First-principles data

| crystal | symmetry | case | theory | remark | result | observed |
|---|---|---|---|---|---|---|
| LuScCu4O8 | I-4, No. 82 | - | DFT (PBEsol) | - | formation energy from the elements -1.7 eV atom⁻¹ | - |
| CaHf3Zr2N6 | C2/m, No. 12 | - | r2SCAN meta-GGA | - | absorptive part of the interband relative permittivity at 0.5 eV 46; absorptive part of the interband relative permittivity at 0.75 eV 41; absorptive part of the interband relative permittivity at 1 eV 67; absorptive part of the interband relative permittivity at 1.25 eV 26; absorptive part of the interband relative permittivity at 1.5 eV 14; absorptive part of the interband relative permittivity at 2 eV 4.8 | - |
| TaCr2B4 | Immm, No. 71 | - | r2SCAN meta-GGA | - | Fermi-level density of states g(EF) in the presence of SOC 0.43 per eV per atom; atomisation energy per atom including spin-orbit effects 6.15 eV atom⁻¹ | - |
| NaAsS2 | P2_1/c, No. 14 | free holes | HSE06 with spin–orbit coupling | - | thermoelectric power at 900 K and a carrier density of 1e+18 cm⁻³ 750 μV/K; thermoelectric power at 900 K and a carrier density of 1e+19 cm⁻³ 552 μV/K; thermoelectric power at 900 K and a carrier density of 1e+20 cm⁻³ 356 μV/K; thermoelectric power at 900 K and a carrier density of 1e+21 cm⁻³ 173 μV/K | - |
| Hf2ZrS2Te3Se | Cm | - | r2SCAN+D3(BJ) | - | average bond length from Se to its 3 closest atoms 2.686 Å; average bond length from Te to its 3 closest atoms 2.894 Å | - |
| RbGaPH | P3m1 | - | r2SCAN meta-GGA | - | incompressibility 40 GPa | - |
| Rb2Li2PaS4 | C2/m, No. 12 | - | r2SCAN+rVV10 | - | electron effective mass for density of states calculations 10 m_0; Nc at 300 K 8.3e+20 cm⁻³; energy of the next same-spin conduction band above the lowest conduction band 0.10 eV; hole DOS effective mass 26 m_0; effective density of states for holes at T = 300 K 3.4e+21 cm⁻³; VB1–VB2 splitting in the spin channel of the VBM 2.13 eV | - |
| Na2BaGdF8 | I-4m2 | - | r2SCAN meta-GGA | - | formation energy from the elements -3.4 eV atom⁻¹ | - |
| In3AsSe6 | Pm | - | DD-RSH-CAM with spin-orbit coupling | - | theoretical DD-RSH-CAM minimum direct gap minus fundamental gap 0.47 eV | - |
| rock-salt hafnium nitride | Fm-3m, No. 225 | - | r2SCAN meta-GGA | - | incompressibility 292 GPa | bulk modulus = 260 GPa |
| half-Heusler ZrCoBi (100) surface | - | outermost layer half a plane of Co, subsurface ZrBi, from the bulk band edges | HSE06 hybrid DFT | - | surface ionization energy 4.2 eV | - |
| Ti5Mo4In | P4/mmm, No. 123 | - | r2SCAN meta-GGA | - | unscreened Drude ħω_p 5.11 eV; smallest principal Drude plasma energy ħω_p 2.70 eV; ħω of the lowest plasmon 11.10 eV; −ε′/ε″ (633 nm) 0.04; solar energy absorption of an opaque layer 37 %; luminous transmittance of a 10 nm thick film 23 % | - |
| Ti2RhAu | P4/mmm | - | r2SCAN meta-GGA | - | shear modulus G 58.1 GPa; Young's modulus 157 GPa; Poisson ratio (ν) 0.35; density ρ 10.4 g/cm³; bulk modulus B 172 GPa; universal elastic anisotropy index 0.44 | - |
| ordered Sc0.5Al0.5N | Pmc2_1, No. 26 | N vacancy, at (0, 0.18, 0.56) on Wyckoff site 2a, growth optimized to form this defect | r2SCAN with HSE06 band edges | - | energy of defect formation with the Fermi level at the gap centre 0.77 eV | - |
| Gd2SCl4 | C2/c, No. 15 | - | r2SCAN shifted to the HSE06 gap | - | lowest photon energy with direct absorption coefficient α_dir ≥ 1 μm⁻¹ 4.70 eV; theoretical onset energy in excess of the band gap Eg 0.03 eV; lowest photon energy with direct absorption coefficient α_dir ≥ 10 μm⁻¹ 4.79 eV; α_direct at λ = 589 nm 0.00 per μm; ideal solar cell efficiency for a 0.5 μm thick absorber with direct absorption only 0.0 % | - |
| WIr7 | Fm-3m, No. 225 | - | r2SCAN meta-GGA | - | incompressibility 377 GPa | - |
| Li3IrO3 | Immm | - | r2SCAN meta-GGA | - | magnetic moment 0.0 Bohr magnetons per atom | - |
| diamond-cubic germanium | - | complex of a substitutional Al dopant and an interstitial F atom | r2SCAN meta-GGA | - | complex binding energy (Al_Ge⁻ + F_i⁺ ⇌ (Al_Ge-F_i)⁰, energy cost of separating the pair) 1.23 eV; complex binding energy (Al_Ge⁻ + F_i⁻ ⇌ (Al_Ge-F_i)²⁻, energy cost of separating the pair) 0.37 eV | - |
| TlSnVI6 | P312, No. 149 | - | HSE06 hybrid DFT | - | theoretical direct band gap 0.79 eV; theoretical band gap with SOC 0.55 eV | - |
| Si2Se3O | C2, No. 5 | - | DFT (PBEsol) | doubtful: the cell and its end members may not have kept one structure | formation energy referenced to the I-42d phases of SiO2 and SiSe2 99.27 meV/atom | - |
| GdMn4Al8 | I4/mmm | - | r2SCAN meta-GGA | - | plasma energy 3.70 eV; rms Fermi velocity ⟨v_F²⟩^(1/2) 4.31 ×10⁵ m/s; ρ·λ 18.2 ×10⁻¹⁶ Ω m²; smallest principal plasma frequency 3.51 eV; maximum plasma frequency 3.79 eV; product of resistivity and electron mean free path along the most favourable axis 18.1 ×10⁻¹⁶ Ω m² | - |
| Fr6BaCl8 | Fm-3m, No. 225 | - | r2SCAN+rVV10 | - | average volume of francium atoms by Bader partitioning 44.7 Å³; average volume of barium atoms by Bader partitioning 27.5 Å³; average volume of chlorine atoms by Bader partitioning 39.0 Å³ | - |
| LaAgAu2Al2 | P-3m1, No. 164 | - | r2SCAN meta-GGA | - | zz component of the La electric-field-gradient tensor in its principal axis system -3.63 ×10²¹ V/m²; ηQ(La) 0.00; magnitude of the La quadrupole coupling constant 18.1 MHz; highest pure quadrupole resonance frequency of lanthanum 3.87 MHz; ηQ(Ag) 0.00 | - |
| Fr2TlTaO4 | Imm2, No. 44 | S atom occupying an O lattice site (5-fold site), 3.12% S-doped | r2SCAN meta-GGA | doubtful: the cell isn't fully relaxed | theoretical largest Eg near the Fermi energy 3.950 eV; theoretical energy gap between occupied and unoccupied states 3.950 eV | - |
| MgGa2TeO6 | C2/c | - | r2SCAN meta-GGA | - | 1D u_rms(Mg) at 0 K 0.052 Å; 1D u_rms(Ga) at 0 K 0.037 Å; 1D u_rms(Te) at 0 K 0.032 Å; 1D u_rms(O) at 0 K 0.056 Å | - |
| FeCo2B | Pnma, No. 62 | - | r2SCAN meta-GGA | - | formation energy from the elements -0.2 eV atom⁻¹ | - |
| MgAg2ZrSe4 | I-42m | - | HSE06 hybrid DFT | - | average volume per atom 28 Å3/atom | - |
| WMn3Pt12 | P4/mmm | - | r2SCAN meta-GGA | - | average volume per atom 15 Å3/atom | - |
| CrFeB | Fmmm, No. 69 | - | r2SCAN meta-GGA | - | zz component of the Cr electric-field-gradient tensor in its principal axis system 2.77 ×10²¹ V/m²; ηQ(Cr) 0.15; magnitude of the Cr quadrupole coupling constant 10.0 MHz; highest pure quadrupole resonance frequency of chromium 5.04 MHz; zz component of the Fe electric-field-gradient tensor in its principal axis system 1.48 ×10²¹ V/m²; ηQ(Fe) 0.31 | - |
| Cu6Zn8Al | R-3, No. 148 | - | r2SCAN meta-GGA | - | plasma energy 7.02 eV; rms Fermi velocity ⟨v_F²⟩^(1/2) 9.04 ×10⁵ m/s; ρ·λ 9.86 ×10⁻¹⁶ Ω m²; smallest principal plasma frequency 6.76 eV; maximum plasma frequency 7.15 eV; product of resistivity and electron mean free path along the most favourable axis 9.74 ×10⁻¹⁶ Ω m² | - |
| TlNdP4O12 | P2_1/c, No. 14 | - | r2SCAN meta-GGA | 4f levels left out | E_hull 0.0 meV/atom; density ρ 4.38 g/cm³; formation energy with SOC -2.522 eV atom⁻¹ | - |
| Sb3SeS2 | P1, No. 1 | - | r2SCAN+D3(BJ) | doubtful | mean density of states in a window of roughly ±0.4 eV centred on EF 0.120 states/eV per atom | - |